First-principles data

compound & space group & system & theory & remark & static relative permittivity & observed \\
\hline
CdHgMg$_2$Se$_4$ & I$\bar{4}$2m & - & r2SCAN and r2SCAN+rVV10 & - & 10 & - \\
epsilon-Bi$_2$O$_3$ & - & (100)-plane biaxial strain: -1.5% & r²SCAN & - & 26 & unstrained Bi2O3 (P21/c): static permittivity = 18.2 (298 K, at 2 MHz) \\
MnSiON & Pca2$_1$ & - & r2SCAN+U and HSE06 & - & 11 & - \\
BaSr2O3 & P-3m1 & - & r2SCAN0 & - & 21 & - \\
TiCrO$_3$ & P1 & - & r2SCAN+U and HSE06 & - & 14 & - \\
AlP & P4$_2$/mnm & - & r²SCAN & - & 9 & AlP (F-43m): static permittivity = 9.8 (compilation) \\
chalcopyrite Ga$_2$AsP & - & - & r²SCAN & - & 12 & - \\
Nb$_2$O$_5$ & P2$_1$2$_1$2$_1$ & - & r²SCAN & - & 25 & Nb2O5 (amorphous): static permittivity = 40 \\
ZnO & R3m & - & r²SCAN & - & 9 & ZnO (P63mc): static permittivity = 8.5 (300 K) \\
C$_4$H$_{10}$Cl$_2$FeN$_2$ & C2/c & - & r2SCAN+rVV10 and HSE06 & - & 4 & - \\
CdMgSe$_2$ & P$\bar{4}$m2 & - & GGA-PBEsol & - & 9 & - \\
PbLaSbO$_6$ & P312 & (11$\bar{2}$0)-plane biaxial strain: +2% & GGA-PBEsol & - & 17 & - \\
Cd2Zn2SeTe3 & Cm & - & r²SCAN & doubtful & 11 & - \\
IrNaK$_2$H$_6$ & Fm$\bar{3}$m & - & GGA-PBEsol & - & 9 & - \\
mullite-type Mn$_2$YO$_5$ & - & - & r2SCAN+U and HSE06 & - & 14 & - \\
Ba$_2$GeAs$_2$ & P2$_1$/c & - & r2SCAN and r2SCAN+rVV10 & - & 17 & - \\
Zn$_3$Cd$_2$S$_2$Se$_3$ & Imm2 & -2.25% axial strain along [010] at fixed cross-section & r²SCAN & - & 9 & - \\
BiScS3 & R3c & - & r2SCAN+rVV10 & - & 37 & - \\
ilmenite NbNaO$_3$ & - & - & SOGGA11 & - & 16 & NbNaO3 (Pbcm): static permittivity = 209 (approximate value) \\
CaY2S3O & Cm & - & r²SCAN & - & 13 & - \\
Cs2LiScI6 & P-3m1 & - & r2SCAN and r2SCAN+rVV10 & - & 8 & - \\